DFT results

| Formula | Space group | Functional | Largest driving force per Ni atom to decompose in water at pH 14 from −0.2 to 0.2 V [eV] |
|---|---|---|---|
| Ni$_{4}$Sb$_{3}$Te$_{2}$ | P6$_{3}$/mmc, No. 194 | derived from a Pourbaix diagram (r2SCAN, with tabulated energies of ions and oxides) | 0.12 |